Crystal	Symmetry	System	Method	Result	experiment
MgTi2Nb	#123	Ti-site vanadium, sublattice concentration 1/16	r2SCAN	substitution energy 0.3 eV	-
NaCa2Al4(CO3)4(OH)8Cl	#129	-	r2SCAN+rVV10	average volume per atom 10 Å^3/atom	volume 10.29 Å³/atom (diffraction)
C18H20CuN4O6	P-1	-	r2SCAN + SOC	m_orb(Cu) for M ∥ [1 −0.30 −0.88] 0.022 Bohr magnetons; m_orb(Cu) for M ∥ [0.83 1 −0.05] 0.022 Bohr magnetons	-
LaPt12B6	#166	same cell size and shape as LaCo12B6	PBEsol	nearest-neighbor distance averaged over all atoms 2.099 Å; avg. 1NN shell distance (Pt site) 2.076 Å	-
K3ScCl6	#148	-	HSE06+BSE	lowest direct exciton binding energy 2.350 eV; lowest bright exciton energy 3.895 eV; refractive index at λ = 589 nm from the Bethe–Salpeter equation 1.758	-
SrCu2SbAs	#129	-	r2SCAN	density of states at the Fermi energy including spin-orbit interaction 0.36 per eV per atom	-
Cs3Np3ZrSe8	#166	-	r2SCAN+rVV10	cohesion energy 4.73 eV/atom; mass density 5.86 g/cm3; E_form (SOC) -1.708 eV/atom	-
CsCa4As3	#123	-	PET-OMAD-S (machine-learned potential)	c11 55.00 GPa; c12 12.84 GPa; c13 10.34 GPa; c33 35.48 GPa; c44 0.11 GPa	-
Ba2Mg(BO3)2	#166	at a temperature of 300 K	r2SCAN	3rd-order/2nd-order force ratio in percent for thermal displacements with classical statistics 14; percentage of the inverse lifetime of heat-carrying phonons due to four-phonon collisions 18; percentage of κ_lat carried by phonon coherences 11	-
TlPb2NpO8	#65	-	r2SCAN	⟨V_Bader⟩(Tl) 17.0 Å³; ⟨V_Bader⟩(Pb) 15.4 Å³; ⟨V_Bader⟩(Np) 14.2 Å³; ⟨V_Bader⟩(O) 14.4 Å³	-
Sr2BeO3	Cmce	-	HSE06	calculated bandgap 5.5 eV	-
InGaN2	#115	under biaxial strain of +2% in the (100) plane	r2SCAN	lattice parameter c 4.894 Å; mass density 6.398 g/cm3; nearest-neighbor distance averaged over all atoms 2.035 Å; distance from indium to the closest atom in its first coordination shell 2.160 Å; distance from indium to the furthest atom in its first coordination sphere 2.170 Å; perpendicular strain ε_⊥ along the (100) normal -1.223 %	-